First-principles data

Within PBEsol, CuLaSb₂ (space group P4/nmm, tetragonal) is found to have a density of 7.711 g/cm³, a mean distance to the nearest neighbour of 2.899 Å, a lattice constant a of 4.346 Å, a lattice constant c of 10.17 Å and a mean distance from the Cu site to its 8 nearest neighbours of 2.859 Å. In the lab, CuLaSb2 (P4/nmm) shows a = 4.367, c = 10.373 Å (295 K, powder XRD with Si standard). BeHCl (space group Cmc2₁, orthorhombic) was studied in r2SCAN+rVV10, where its density equals 1.78 g/cm³, its energy above competing phases equals 0 meV/atom and its cohesive energy equals 3.41 eV/atom. HfSi (hafnium monosilicide) (space group Pm3̄m, cubic) was studied in PBE, where its density equals 9.66 g/cm³, its energy above competing phases equals 568 meV/atom, its cohesive energy equals 5.73 eV/atom and its states at Fermi level equals 1.28 per eV per atom. In experiments on HfSi (FeB type, Pnma), the density is 10.27 g/cm³. Within PBE+U, CrInBa₂O₅ (space group Ima2, orthorhombic) is found to have a lattice constant a of 16.31 Å, a lattice constant b of 6.132 Å and a lattice constant c of 6.005 Å. BaRa₃ (space group Pm3̄m, cubic) was studied in PBEsol, where its density equals 5.36 g/cm³ and its states at Fermi level equals 1.30 per eV per atom. Nb₁₀O₂₃I₄ (space group Cmm2, orthorhombic) was studied in r2SCAN+rVV10, at 0 K, by one route, where its spontaneous polarisation equals 44.1 μC/cm². NbNiF₆ (space group R3̄, rhombohedral) was studied in PBE, where its volume equals 14.8 Å³/atom. A 2D form of GaInSe₂ (space group Pm, monoclinic) (thickness 1 layer) was studied in LDA, where its surface electron affinity equals 4.42 eV. WHfSi (space group F4̄3m, cubic) was studied in r2SCAN, for the best-conducting or the mean polarisation, where its energy of the lowest plasmon for the best-conducting or the mean polarisation equals 15.84 eV. WPO₄N (space group Cmc2₁, orthorhombic) was studied in r²SCAN, where its density equals 4.84 g/cm³ and its cohesive energy equals 5.87 eV/atom. Within r²SCAN, AlLi₃P₂ (space group P4̄m2, tetragonal) (temperature: 600, doping: 20) is found to have a conductivity mass with 10²⁰ electrons per cm³ at 600 K of 0.43 mₑ, a complexity factor with 10²⁰ electrons per cm³ at 600 K of 3.1, a peak power factor with electrons at 600 K for 10 fs along the best axis of 24.8 μW/(cm K²), a conductivity mass with 10²⁰ holes per cm³ at 600 K of 0.72 mₑ, a complexity factor with 10²⁰ holes per cm³ at 600 K of 3.6 and a peak power factor with holes at 600 K for 10 fs along the best axis of 42.7 μW/(cm K²). alpha-manganese tetrafluoride (temperature: 300) was studied in r2SCAN+U (remark: without scattering by spins), where its lattice thermal conductivity in its best direction at 300 K by the Boltzmann equation in r2SCAN+U equals 3.35 W/(m K), its mean lattice thermal conductivity with one isotope of each element at 300 K by the Boltzmann equation in r2SCAN+U equals 2.56 W/(m K), its lattice thermal conductivity along a at 300 K by the Boltzmann equation in r2SCAN+U equals 3.35 W/(m K), its lattice thermal conductivity along b at 300 K by the Boltzmann equation in r2SCAN+U equals 3.35 W/(m K) and its lattice thermal conductivity along c at 300 K by the Boltzmann equation in r2SCAN+U equals 0.98 W/(m K).